Computed values

We ran HISS on AgNi2IO6 [R3] (remark: not the ground state) and found that its maximum local spin moment is 1.801 μB.

We ran hybrid DFT (HSE06) on Na4Co7O16 [P21] and found that its maximum local spin moment is 2.989 μB.

We ran DFT (r2SCAN) on rhombohedral HoOF and found that its maximum local spin moment is 3.936 μB.

When Mn3AuN [P-4m2] is calculated with DFT (PBEsol), the maximum local spin moment is 2.936 μB.

When FeAg2ZnO4 [P2/m] (spins up-up-down) is calculated with hybrid DFT (HSE06), the maximum local spin moment is 2.062 μB.

When MgCrGaS4 [Imma] is calculated with PBEsol+SOC, the maximum local spin moment is 2.854 μB and the largest magnitude of the atomic orbital moment μL is 0.022 μB.

We ran DFT (PBEsol) on Co3C2Se2O10 [C2/m] (remark: doubtful: the moment doesn't fit the electron count, so bands are partly filled on this k-mesh) and found that its maximum local spin moment is 2.422 μB.

We ran DFT (LDA) on the (11-20) surface of KCrOsO6 [P312] (7.6 Å film) (remark: not the ground state) and found that its maximum local spin moment is 1.212 μB.

We ran DFT (PBEsol) on Ca2VO4 [Pbam] (spins ferromagnetic) and found that its maximum local spin moment is 0.962 μB.

When Fe4PtPd [F-43m] (spins up-up-down-down) is calculated with DFT (PBEsol), the maximum local spin moment is 2.110 μB and the energy relative to the FM-initialized state is 188.2 meV per Fe atom.

We ran DFT (PBEsol) on a neutral B vacancy (3-fold site) in CaB2S4 [Cc] (42-atom cell) (remark: doubtful: the result may have an error that comes from the set-up or the analysis) and found that its maximum local spin moment is 0.234 μB.

When La3CoAlS7 [P63] (spins ferromagnetic) is calculated with hybrid DFT (HSE06), the maximum local spin moment is 2.557 μB.

We ran DFT (r2SCAN) on Ta_Na^0 in NaSr3TaO6 [R-3c] (44-atom cell) (remark: doubtful) and found that its maximum local spin moment is 0.799 μB.

When SrMnSb2 [P4/nmm] is calculated with DFT (PBEsol), the maximum local spin moment is 3.543 μB. In the lab, SrMnSb2 (orthorhombic Pnma) shows an ordered moment of 3.8 μB (for Mn, neutron diffraction).

When Mg3VO4 [P2/c] (-1.2% biaxial strain in the (100) plane) is calculated with mTASK, the maximum local spin moment is 2.720 μB.

We ran PBEsol+U on Sr2CuCrO3S [Pmmn] (spins 90° spiral) and found that its maximum local spin moment is 2.325 μB and its energy relative to the ferromagnetically initialized state is 5.970 meV per Cr atom.